We ran G0W0@r2SCAN on MgS2O7 (P21) (gap: G0W0, wavelength: 589, thickness: 500) and found that its computed G0W0 band gap to which the spectrum is shifted is 10.10 eV.

We ran r2SCAN+rVV10 on Cs₂SnGeCl₆ (R3m) and found that its formation enthalpy is -1.65 eV/atom.

When RbN₃ (P4/mmm) (ε_biax = +3% in the (100) plane) is calculated with PET-MAD-S 1.6 (machine-learned potential), the total energy per atom referenced to zero strain is 5.990 meV atom⁻¹ and the mean biaxial stress (tension positive) is 1.532 GPa.

We ran derived from G0W0@r2SCAN on Hf₂SnGeTe₆ (Cm) (gap: G0W0, wavelength: 1064, thickness: 500) and found that its computed G0W0 band gap is 0.64 eV.

We ran HSE06@PBE on 2H-MoSSe (+2% biaxial (0001) strain at constant perpendicular cell length) and found that its computed bandgap is 1.22 eV. In the lab, MoSSe (P3m1) shows an optical gap of 1.68 eV (film, 1 layer, photoluminescence).

We ran DFT-PBEsol on Ba2SrUO6 (R-3) and found that its volumetric mass density is 6.78 g/cm3.

When KMnCrBr₆ (Pc) is calculated with r2SCAN+U, the volumetric mass density is 4.02 g/cm3 and the energy relative to competing phases is 106 meV atom⁻¹.

When Pb₄SnS₃Te₂ (I4mm) is calculated with hybrid DFT (HSE06) (remark: doubtful: the step to a band edge, which was taken from another method's bands, may not hold here), the computed minimum direct band gap is 0.307 eV.

We ran DFT (r2SCAN) on RbLuW₂O₈ (P3̄m1) and found that its computed bandgap is 5.13 eV.

We ran r2SCAN+rVV10 on LaBiO₂Te (I4mm) and found that its mean atomic volume is 21.0 Å³/atom.

When GaInAs2 (R-3m) is calculated with revPBE, the average DOS within approximately ±0.2 eV of the Fermi level is 0.564 states/eV per atom and the average electron speed at the Fermi level is 7.682 10⁵ m/s.

When NaHfTaWO8 (I-4) is calculated with DFT (r2SCAN), the volumetric mass density is 8.33 g/cm3, the energy relative to competing phases is 71 meV atom⁻¹ and the energy of cohesion is 6.70 eV/atom.